With DFT-r2SCAN, we obtain for K3FeMo2O9 (Cmcm) a site magnetic moment (max.) of 3.62 Bohr magnetons, a volume magnetization μ0M of 0.00 T and an energetic preference for ferromagnetism over the lowest-lying alternative ordering of -292 meV per magnetic atom.
With r2SCAN+U, we obtain for Fe(SeO3)F (P21/c) a site magnetic moment (max.) of 4.00 Bohr magnetons, a volume magnetization μ0M of 0.00 T and an energetic preference for ferromagnetism over the lowest-lying alternative ordering of -31 meV per magnetic atom.
Calculations on ZnNi2ZrO5 (Cmcm) with r2SCAN+U yield a site magnetic moment (max.) of 1.67 Bohr magnetons, a volume magnetization μ0M of 0.00 T and an energetic preference for ferromagnetism over the lowest-lying alternative ordering of -3 meV per magnetic atom.
Calculations on FeMn₄Ge₃ (P3̄1m, #162) with DFT-r2SCAN yield a site magnetic moment (max.) of 3.46 Bohr magnetons, a volume magnetization μ0M of 1.58 T, a magnitude of the spin polarization at the Fermi level of 16 % and an energetic preference for ferromagnetism over the lowest-lying alternative ordering of 89 meV per magnetic atom. Measurements on Mn0.8Fe0.2Ge0.6 (alloy, P63/mcm) find a saturation moment per atom of 1.312 μB (Sucksmith balance).
With r2SCAN+U, we obtain for Ba16Sc7TiMo8O48 (Fmm2) a site magnetic moment (max.) of 1.02 Bohr magnetons, a volume magnetization μ0M of 0.10 T and an energetic preference for ferromagnetism over the lowest-lying alternative ordering of 2 meV per magnetic atom.
With r2SCAN+U, we obtain for Mn₄LiO₈ (Cm, #8) a site magnetic moment (max.) of 3.34 Bohr magnetons, a volume magnetization μ0M of 0.00 T and an energetic preference for ferromagnetism over the lowest-lying alternative ordering of -9 meV per magnetic atom.
With HSE06+D3, we obtain for VOSe (C2/m) a site magnetic moment (max.) of 1.34 Bohr magnetons and a volume magnetization μ0M of 0.26 T.
With DFT-HSE06, we obtain for TiAl₆Ni₆SrO₁₈ (R3̄, #148) a site magnetic moment (max.) of 1.66 Bohr magnetons, a volume magnetization μ0M of 0.00 T and an energetic preference for ferromagnetism over the lowest-lying alternative ordering of -38.9 meV per magnetic atom.
Calculations on MoNi₂O₄ (Fd3̄m, #227) with r2SCAN+U yield a site magnetic moment (max.) of 1.65 Bohr magnetons, a volume magnetization μ0M of 0.31 T and an energetic preference for ferromagnetism over the lowest-lying alternative ordering of -101 meV per magnetic atom.
Calculations on inverse Heusler CoMn₂Si (F4̄3m, #216) with DFT-r2SCAN yield a site magnetic moment (max.) of 3.09 Bohr magnetons, a volume magnetization μ0M of 0.78 T and a magnitude of the spin polarization at the Fermi level of 100 %.
Calculations on WAgO₃ (Pm3̄m, #221) with r2SCANh yield a site magnetic moment (max.) of 0.11 Bohr magnetons and a volume magnetization μ0M of 0.05 T.
With DFT-r2SCAN, we obtain for Y₂Sr₂CP₂ (Cm, #8) (remark: the magnetic order is undecided) a site magnetic moment (max.) of 0.03 Bohr magnetons, a volume magnetization μ0M of 0.02 T and a magnitude of the spin polarization at the Fermi level of 1 %.
Calculations on IrAg (R-3m) with DFT-r2SCAN yield a site magnetic moment (max.) of 0.51 Bohr magnetons, a volume magnetization μ0M of 0.20 T, a magnitude of the spin polarization at the Fermi level of 44 % and an energetic preference for ferromagnetism over the lowest-lying alternative ordering of 13 meV per magnetic atom.
Calculations on TaScFeO₅ (P2₁/c, #14) with r2SCAN+U yield a site magnetic moment (max.) of 3.37 Bohr magnetons, a volume magnetization μ0M of 0.00 T and an energetic preference for ferromagnetism over the lowest-lying alternative ordering of -26 meV per magnetic atom.
Calculations on VCs₂F₅ (P4/mmm, #123) with DFT-r2SCAN yield a site magnetic moment (max.) of 1.52 Bohr magnetons, a volume magnetization μ0M of 0.00 T and an energetic preference for ferromagnetism over the lowest-lying alternative ordering of -12 meV per magnetic atom.
Calculations on WMn₃O₆ (R3, #146) with DFT-r2SCAN yield a site magnetic moment (max.) of 4.09 Bohr magnetons, a volume magnetization μ0M of 0.00 T and an energetic preference for ferromagnetism over the lowest-lying alternative ordering of -64 meV per magnetic atom. Measurements on it find an ordered moment of 4.4 μB (Ni3TeO6-type, for Mn, 5 K, neutron powder diffraction).
With DFT-r2SCAN, we obtain for FeUSi (Pnma, #62) (remark: the magnetic order is undecided) a site magnetic moment (max.) of 2.05 Bohr magnetons, a volume magnetization μ0M of 0.12 T and a magnitude of the spin polarization at the Fermi level of 12 %.
Calculations on L10 NiPt (P4/mmm) with OFR2 yield a site magnetic moment (max.) of 0.77 Bohr magnetons, a volume magnetization μ0M of 0.48 T, a magnitude of the spin polarization at the Fermi level of 57 % and an energetic preference for ferromagnetism over the lowest-lying alternative ordering of 31 meV per magnetic atom. In the lab, Ni0.5Pt0.5 (alloy, Fm-3m) shows an ordered moment of 0.28 μB (for Ni, magnetic diffuse neutron scattering). In the lab, NiPt (disordered, Fm-3m) shows a saturation moment per atom of 0.25 μB (disordered, vibrating sample magnetometer).
Calculations on Fe2Au5As3 (I4/mmm) with r2SCAN+rVV10 yield a site magnetic moment (max.) of 2.71 Bohr magnetons, a volume magnetization μ0M of 0.00 T, a magnitude of the spin polarization at the Fermi level of 0.00 % and an energetic preference for ferromagnetism over the lowest-lying alternative ordering of -174 meV per magnetic atom.
Calculations on MgAg₆F₁₂ (R3̄, #148) with DFT-r2SCAN yield a site magnetic moment (max.) of 0.42 Bohr magnetons, a volume magnetization μ0M of 0.17 T, a magnitude of the spin polarization at the Fermi level of 100 % and an energetic preference for ferromagnetism over the lowest-lying alternative ordering of 7 meV per magnetic atom.
With r2SCAN+U, we obtain for KCrV2O7 (P2/c) (remark: the magnetic order is undecided) a site magnetic moment (max.) of 2.38 Bohr magnetons, a volume magnetization μ0M of 0.26 T and an energetic preference for ferromagnetism over the lowest-lying alternative ordering of 0.0 meV per magnetic atom.
With r2SCAN+U+rVV10, we obtain for CdMnGeO4 (Pnma) a site magnetic moment (max.) of 4.21 Bohr magnetons, a volume magnetization μ0M of 0.00 T and an energetic preference for ferromagnetism over the lowest-lying alternative ordering of -15 meV per magnetic atom.
Calculations on CeO (Fm-3m) with r2SCAN+rVV10 yield a site magnetic moment (max.) of 0.68 Bohr magnetons, a volume magnetization μ0M of 0.00 T, a magnitude of the spin polarization at the Fermi level of 0.00 % and an energetic preference for ferromagnetism over the lowest-lying alternative ordering of -28 meV per magnetic atom.
With DFT-r2SCAN, we obtain for Cr₁₁Rb₈Cs₂Te₁₆ (P1, #1) a site magnetic moment (max.) of 3.66 Bohr magnetons, a volume magnetization μ0M of 0.03 T and an energetic preference for ferromagnetism over the lowest-lying alternative ordering of -47 meV per magnetic atom.
Calculations on VSe₅ (C2, #5) with r2SCAN+rVV10 yield a site magnetic moment (max.) of 1.28 Bohr magnetons, a volume magnetization μ0M of 0.00 T and an energetic preference for ferromagnetism over the lowest-lying alternative ordering of -4 meV per magnetic atom.
Calculations on hexagonal tungsten bronze ferric fluoride with DFT-r2SCAN yield a site magnetic moment (max.) of 4.01 Bohr magnetons, a volume magnetization μ0M of 0.00 T and an energetic preference for ferromagnetism over the lowest-lying alternative ordering of -151 meV per magnetic atom. In experiments on FeF3 (R-3c), the saturation magnetisation is 0.004 T (300 K, weak ferromagnetic moment). In experiments on FeF3 (pyrochlore, Fd-3m), the ordered moment is 3.32 μB (for Fe, neutron diffraction).
With DFT-r2SCAN, we obtain for Hg6TiV2S6 (R-3) (remark: the magnetic order is undecided) a site magnetic moment (max.) of 1.18 Bohr magnetons, a volume magnetization μ0M of 0.08 T, a magnitude of the spin polarization at the Fermi level of 44 % and an energetic preference for ferromagnetism over the lowest-lying alternative ordering of 1 meV per magnetic atom.
Calculations on Cr₈B (P6₃mc, #186) with DFT-r2SCAN yield a site magnetic moment (max.) of 2.54 Bohr magnetons and a volume magnetization μ0M of 0.00 T.
With r2SCAN+U, we obtain for V₂SiO₅ (Fddd, #70) a site magnetic moment (max.) of 1.48 Bohr magnetons, a volume magnetization μ0M of 0.00 T and an energetic preference for ferromagnetism over the lowest-lying alternative ordering of -101 meV per magnetic atom.
Calculations on orthorhombic TcSrO₃ with DFT-r2SCAN yield a site magnetic moment (max.) of 1.49 Bohr magnetons, a volume magnetization μ0M of 0.00 T and an energetic preference for ferromagnetism over the lowest-lying alternative ordering of -349 meV per magnetic atom. In the lab, it shows an ordered moment of 2.13 μB (orthorhombic perovskite, for Tc, 4 K).
With DFT-r2SCAN, we obtain for 9R-BaMnO3 (R-3m) a site magnetic moment (max.) of 2.43 Bohr magnetons, a volume magnetization μ0M of 0.00 T and an energetic preference for ferromagnetism over the lowest-lying alternative ordering of -98 meV per magnetic atom. In experiments on BaMnO3 (P63/mmc), the ordered moment is 1.31 μB (for Mn, 1.7 K, neutron powder diffraction).
With DFT-r2SCAN, we obtain for AlV2O4 (Imma) a site magnetic moment (max.) of 1.83 Bohr magnetons, a volume magnetization μ0M of 0.00 T, a magnitude of the spin polarization at the Fermi level of 0.00 % and an energetic preference for ferromagnetism over the lowest-lying alternative ordering of -175 meV per magnetic atom.